Compound; Space group; Case; Functional; Remark; Calculated band gap [eV]; measured
Zn₃Al₂S₆; R3, rhombohedral; -; HSE06; -; 3.71; -
CaCd2ZnS4; Pc; -; HSE06; -; 2.98; -
ε-InSe; P-6m2, hexagonal; -; HSE06; -; 1.15; band gap = 1.31 eV (4 K, near-band-edge photoluminescence peak)
Sc4C2SbP; P-6m2; -; r²SCAN; -; 0.00; -
C10H32CoN6O16S2; P-1; -; HSE06; -; 3.57; -
Na3InAs2; P21/c; -; HSE06; -; 0.84; -
Cs₂HPO₄·2H₂O; P2₁/c, monoclinic; -; HSE06; -; 6.53; -
CmMoO₄Cl; Pc, monoclinic; -; r²SCAN; -; 2.84; -
CsEr₂Cu₃Se₅; Cmcm, orthorhombic; -; HSEsol; 4f levels left out; 2.02; -
Na2Ag2US4; C2/m; -; HSE06; -; 2.34; -
SrCaY₂Au₄Zn₄; C2/m, monoclinic; (001) in-plane biaxial strain of +1.2%; HISS; -; 0.00; -
Zr6AlAs2; -; (10-10) film, about 13 Å thick (on the ordered crystal's own axes); HSE06; -; 0.00; -
BaInAs; P4/nmm, tetragonal; -; HSE06; -; 0.00; -
PdO; Fm-3m, cubic; -; HSE06; -; 1.78; PdO (P42/mmc): band gap = 1.0 eV
K2UZr2Se6; C2/m; -; r2SCAN+rVV10; -; 0.00; -
LiHfIrGe; F-43m, cubic; -; DD-r2SCANH; -; 1.81; -
PbSn₂Mg₂Te₅; I4mm, tetragonal; +1% strain applied along the [110] axis; M06-SX; -; 0.90; -
Zr₂Te; Cmcm, orthorhombic; (010) in-plane biaxial strain of +1.5%; HSE06; -; 0.00; -
CuInHfSe3; Cmcm; -; HSE06; -; 1.14; -
ScHfP; P4/nmm, tetragonal; -; HSE06; -; 0.00; -
RhAs; Pnma, orthorhombic; -0.8% strain applied along the [001] axis; r²SCAN; -; 0.00; unstrained RhAs (B31, Pnma): band gap = 0 eV (a metal, no gap)
CaAgGa₂; Pnma, orthorhombic; -; r²SCAN; -; 0.00; -
LiLa₃SiS₇; P6₃, hexagonal; -; HSE06; -; 2.79; -
Y₄Sn₃; I-43d, cubic; -; HSE06; -; 0.00; -